Calculated properties

| compound | space group | system | theory | remark | result | experiment |
|---|---|---|---|---|---|---|
| gamma-TiCu | P4/nmm, no. 129 | +1.2% biaxial strain parallel to (100) | r2SCAN meta-GGA | - | unit-cell edge length c 5.932 Å; ρ 6.497 g cm⁻³; mean nearest-neighbor separation 2.587 Å; smallest first-neighbour distance of copper 2.542 Å; longest Cu–X distance (X = first-shell neighbor) 2.745 Å; out-of-plane strain normal to (100) -1.408 % | unstrained TiCu (B11, P4/nmm): a = 3.12, c = 5.92 Å; unstrained TiCu (amorphous): density 6.25 g/cm³ |
| AgGeF₅ | C2/c, no. 15 | - | r2SCAN meta-GGA | - | F_vib(50 K) 53 meV/atom; F_vib(100 K) 49 meV/atom; F_vib(200 K) 34 meV/atom; F_vib(298 K) 11 meV/atom; F_vib(600 K) -100 meV/atom; F_vib(1000 K) -304 meV/atom | - |
| Au₄Ag | I4/mmm, no. 139 | - | r2SCAN meta-GGA | - | near-Fermi-level density of states (DOS, window half-width ≈ 0.4 eV) 0.245 states/eV per atom | - |
| Sc₅MgPt₄ | P4/mmm, no. 123 | - | r2SCAN meta-GGA | - | 3d-projected local density of states at the Fermi level per eV per scandium atom 0.63; 5d-projected local density of states at the Fermi level per eV per platinum atom 0.20 | - |
| LiAgV₂O₄F₄ | P2/c, no. 13 | conduction electrons | HSE06 + spin-orbit coupling | The electrons are so heavy that they may hop rather than move in bands, which the calculation assumes | 900 K Seebeck coefficient when doped to 1e+18 carriers per cubic centimeter -864 μV K⁻¹; 900 K Seebeck coefficient when doped to 1e+19 carriers per cubic centimeter -665 μV K⁻¹; 900 K Seebeck coefficient when doped to 1e+20 carriers per cubic centimeter -467 μV K⁻¹; 900 K Seebeck coefficient when doped to 1e+21 carriers per cubic centimeter -265 μV K⁻¹ | - |
| hexagonal WN(10-10)/rhombohedral CaCN₂(01-12) | - | - | r²SCAN+rVV10 | - | minimum interfacial distance 2.03 Å; interface dipole barrier 1.34 eV | - |
| MgGe₄V₂O₁₂ | P1, no. 1 | - | r²SCAN+U | - | maximum sphere-projected spin moment 1.51 Bohr magnetons | - |
| CdBr3 | C2 | - | r2SCAN meta-GGA | doubtful: it relaxed to a cell whose proportions differ from the given one's by over 8% | V/N 35.6 Å³ per atom | - |
| VAl | Cmmm, no. 65 | - | DFT (PBEsol) | - | V/N 13.8 Å³ per atom | - |
| C₁₄H₁₈CuIN₄S₂ | C2/c, no. 15 | - | r²SCAN+rVV10 | - | Vzz(Cu) 13.1 ×10²¹ V/m²; asymmetry parameter of the electric field gradient at Cu 0.20; absolute value of the nuclear quadrupole coupling constant of copper 69.7 MHz; highest-frequency Cu NQR line 35.1 MHz; Vzz(S) -21.4 ×10²¹ V/m²; asymmetry parameter of the electric field gradient at S 0.82 | - |
| C₁₂H₂₆S₂ | P-1, no. 2 | - | r²SCAN+rVV10 | - | me* (DOS) 3.6 m_e; effective density of states at the conduction band edge at 300 K 1.7e+20 per cm³; energy distance from the lowest conduction band to the next 0.18 eV; effective mass (holes) 5.6 m_e; density-of-states mass md* for holes 4.1 m_e; effective DOS Nv (T = 300 K) 2.1e+20 per cm³ | - |
| BaGaTaO₅ | C2/c, no. 15 | - | r2SCAN meta-GGA | - | electronic band gap at the r2SCAN level without SOC 3.96 eV | - |
| HfZr₂Zn₆ | P6/mmm, no. 191 | - | r2SCAN meta-GGA | - | B0 117 GPa | - |
| Hf2ZrPbSe8 | P3m1 | - | r²SCAN+D3(BJ) | - | formation energy -1.19 eV atom⁻¹ | - |
| Ti₄Pt₂In₅ | P2/m, no. 10 | - | r2SCAN meta-GGA | - | 3d-projected local density of states at the Fermi level per eV per titanium atom 0.62; 5d-projected local density of states at the Fermi level per eV per platinum atom 0.21; 5s-projected local density of states at the Fermi level per eV per indium atom 0.024; 5p-projected local density of states at the Fermi level per eV per indium atom 0.11 | - |
| SrBiO₂I | Cmcm, no. 63 | conduction electrons | r²SCAN + spin-orbit coupling | - | 600 K Seebeck coefficient when doped to 1e+18 carriers per cubic centimeter -650 μV K⁻¹; 600 K Seebeck coefficient when doped to 1e+19 carriers per cubic centimeter -451 μV K⁻¹; 600 K Seebeck coefficient when doped to 1e+20 carriers per cubic centimeter -254 μV K⁻¹; 600 K Seebeck coefficient when doped to 1e+21 carriers per cubic centimeter -75 μV K⁻¹ | - |
| NdMg₂Ga₄ | Immm, no. 71 | - | r2SCAN meta-GGA | - | shear modulus of elasticity 41 GPa; Young's modulus E 100 GPa | - |
| CsNaPtSb₂ | Cmcm, no. 63 | - | r²SCAN+rVV10 | - | hull distance 36 meV/atom; cohesive energy (E_coh) 3.27 eV atom⁻¹; ρ 6.32 g cm⁻³; E_form (SOC) -0.530 eV atom⁻¹ | - |
| YMg₂S₃ | P-3m1, no. 164 | - | r2SCAN meta-GGA | - | ħω_p 3.41 eV; root-mean-square Fermi velocity 6.28 ×10⁵ m/s; ρλ 26.9 ×10⁻¹⁶ Ω m²; lowest Drude plasma frequency 1.20 eV; maximum plasma frequency 4.09 eV; best-axis ρλ 18.7 ×10⁻¹⁶ Ω m² | - |
| HgMn₃Cl₈ | R-3m, no. 166 | - | r²SCAN+U+rVV10 | - | mean Hg Bader volume 19.2 Å^3; mean Mn Bader volume 11.4 Å^3; mean Cl Bader volume 28.5 Å^3 | - |
| amorphous Fe77B23 | - | - | r2SCAN meta-GGA | a learned potential made the glass; this method failed its lab check | vibrational thermal conductivity κ_vib (300 K) 0.96 W/m·K | - |
| BaLa₂In₂S₇ | Pbam, no. 55 | conduction electrons | r²SCAN + spin-orbit coupling | - | 600 K Seebeck coefficient when doped to 1e+18 carriers per cubic centimeter -426 μV K⁻¹; 600 K Seebeck coefficient when doped to 1e+19 carriers per cubic centimeter -236 μV K⁻¹; 600 K Seebeck coefficient when doped to 1e+20 carriers per cubic centimeter -105 μV K⁻¹ | - |
| CaMnSiCO₆ | R3, no. 146 | - | HSE06 hybrid DFT | - | ρ 3.149 g cm⁻³; mean nearest-neighbor separation 1.586 Å; lattice parameter a 5.088 Å; unit-cell edge length c 16.30 Å; average distance from C to its 3 nearest neighbors 1.287 Å; average distance from Si to its 3 nearest neighbors 1.560 Å | - |
| WCrP2 | Pmc21 | - | r2SCAN meta-GGA | - | normalized volume derivative of the magnetic moment, (V/M)(dM/dV) 3.49; bulk modulus of elasticity 147 GPa | - |
| Sc₄Mg₃Cu | P4/mmm, no. 123 | - | PBEsol with the coupling to phonons | - | electronic heat capacity coefficient γel 27.41 mJ/(mol K²) | - |
| LaPb2 | Cmmm | - | vdW-DF2 | - | near-Fermi-level density of states (DOS, window half-width ≈ 0.2 eV) 0.560 states/eV per atom | - |
| Ba₂Zr₂O₅ | P4/mmm, no. 123 | - | r2SCAN meta-GGA | - | lattice parameter a 4.204 Å; unit-cell edge length c 8.313 Å | - |
| Hf₂ZnIn | P4/mmm, no. 123 | - | r2SCAN meta-GGA | - | absolute value of the nuclear quadrupole coupling constant of zinc 14.1 MHz; highest-frequency Zn NQR line 4.23 MHz; Vzz(In) -13.1 ×10²¹ V/m²; asymmetry parameter of the electric field gradient at In 0.00; absolute value of the nuclear quadrupole coupling constant of indium 245 MHz; highest-frequency In NQR line 40.8 MHz | - |
| CuSc₀.₅Al₀.₅O₂ | R-3m, no. 166 | chemically disordered alloy | HSE06 hybrid DFT | - | energy of the lowest conduction band near the k-point (0.46, 0, 1.02) above the valence-band top 3.60 eV; Eg to the CB edge at Γ 3.63 eV | - |
| MgFeRuP₂ | I-4m2, no. 119 | - | r2SCAN meta-GGA | - | ε′(633 nm) 3.2; ε″(633 nm) 15 | - |
| Ba₅Si₃ | P4/ncc, no. 130 | - | r2SCAN meta-GGA | - | formation energy -0.46 eV atom⁻¹ | formation enthalpy -339.2 kJ/mol (powder, Knudsen effusion vapour pressures) |
| RaPb₂(CO₃)₂F₂ | R-3m, no. 166 | - | r²SCAN+rVV10 | - | Vzz(O) 10.8 ×10²¹ V/m²; asymmetry parameter of the electric field gradient at O 0.71; absolute value of the nuclear quadrupole coupling constant of oxygen 6.69 MHz; highest-frequency O NQR line 1.86 MHz; Vzz(F) 5.56 ×10²¹ V/m²; asymmetry parameter of the electric field gradient at F 0.00 | - |